First-principles data

PtBaP (P2_13, cubic) / DFT-r2SCAN / volume per atom 24 A^3/atom
Au9Lu8Na2 (I4/mmm, tetragonal) / r2SCAN+rVV10 / volume per atom 22 A^3/atom
NiBeP (F-43m) / DFT-r2SCAN / volume per atom 11 A^3/atom
AlCsTe2 (I-4m2, tetragonal) / r2SCAN+rVV10 / volume per atom 36 A^3/atom
ordered AgBr0.5Cl0.5 (P4/mmm, tetragonal) / optB88-vdW / volume per atom 24 A^3/atom
Pd3CdTlPb (P-6m2) / DFT-r2SCAN / volume per atom 21 A^3/atom
AsTeO4F (P4/n) / r2SCAN+rVV10 / volume per atom 14 A^3/atom
LiKTe (P4/nmm, tetragonal), +2% uniaxial strain along [001] / DFT-PBEsol / volume per atom 29 A^3/atom [experiment: unstrained LiKTe (P4/nmm): volume = 30.12 Å³/atom (diffraction)]
β-cristobalite SiO2 (I-42d, tetragonal), +0.75% biaxial strain in the (001) plane / non-SCC DFTB (tight binding) / volume per atom 14 A^3/atom [experiment: unstrained SiO2 (P3221): volume = 12.57 Å³/atom (diffraction)]
Pt2Cu (P-3m1) / EAM (force field) / volume per atom 14 A^3/atom
niningerite (MgS), +3% uniaxial strain along [001] / SevenNet-0 (machine-learned potential) / volume per atom 18 A^3/atom [experiment: unstrained MgS (Fm-3m): volume = 17.61 Å³/atom (diffraction)]
OsSc4Cl4 (C2/c, monoclinic) / DFT-r2SCAN / volume per atom 22 A^3/atom
NbScPb2O6 (R3m, rhombohedral) / r2SCAN+rVV10 / volume per atom 14 A^3/atom
Sr2BaCl6 (I4/mmm, tetragonal) / r2SCAN+rVV10 / volume per atom 34 A^3/atom
ReScB2 (Pnma, orthorhombic) / DFT-PBE / volume per atom 12 A^3/atom
SnPbSr2O6 (Fm-3m, cubic) / DFT-r2SCAN / volume per atom 14 A^3/atom
CeCoRuAs2 (Cmme) / DFT-r2SCAN / volume per atom 17 A^3/atom
antifluorite Na2S, at 2 GPa / DFT-PBE / volume per atom 22 A^3/atom [experiment: Na2S (Fm-3m) at ambient pressure: volume = 23.39 Å³/atom (diffraction)]
In2AsSeBr (Cmc21) / DFT-HSE06 / volume per atom 34 A^3/atom
coloradoite (HgTe) / DFT-PBE / volume per atom 37 A^3/atom [experiment: volume = 34.01 Å³/atom (diffraction)]
ThDySbO2 (P4/nmm, tetragonal) / DFT-r2SCAN / volume per atom 20 A^3/atom
NaCl / DFT-r2SCAN / volume per atom 22 A^3/atom [experiment: volume = 22.43 Å³/atom (diffraction)]
TcVBr2Cl4 (C2, monoclinic) / r2SCAN+U+rVV10 / volume per atom 24 A^3/atom
Ti3Ge3Sb2S (P2_1/m, monoclinic) / DFT-r2SCAN / volume per atom 18 A^3/atom
C15 Mo2Zr, at 10 GPa / EAM (force field) / volume per atom 17 A^3/atom [experiment: Mo2Zr (Fd-3m) at ambient pressure: volume = 18.20 Å³/atom (diffraction)]
CrMnRb2F6 (P4/mmm, tetragonal) / r2SCAN+U / volume per atom 15 A^3/atom
gamma-CuTi (P4/nmm, tetragonal) / DFT-r2SCAN / volume per atom 14 A^3/atom [experiment: volume = 14.22 Å³/atom (diffraction)]
ZrCu2Cs2Se4 (C222, orthorhombic) / r2SCAN+rVV10 / volume per atom 28 A^3/atom
α-LiGaO2 (R-3m) / DFT-PBEsol / volume per atom 9 A^3/atom [experiment: LiGaO2 (Pna21): volume = 10.75 Å³/atom (diffraction)]
ordered Al0.5In0.5 (P4/mmm, tetragonal) / DFT (LDA) / volume per atom 21 A^3/atom
rock-salt LaTe (Fm-3m, cubic), -4.5% biaxial strain in the (111) plane / DFT (LDA) / volume per atom 31 A^3/atom [experiment: unstrained LaTe (Fm-3m): volume = 33.22 Å³/atom (diffraction)]
NiSi2 (Fm-3m), at 5 GPa / DFT-PBEsol / volume per atom 13 A^3/atom [experiment: NiSi2 (Fm-3m) at ambient pressure: volume = 13.17 Å³/atom (diffraction)]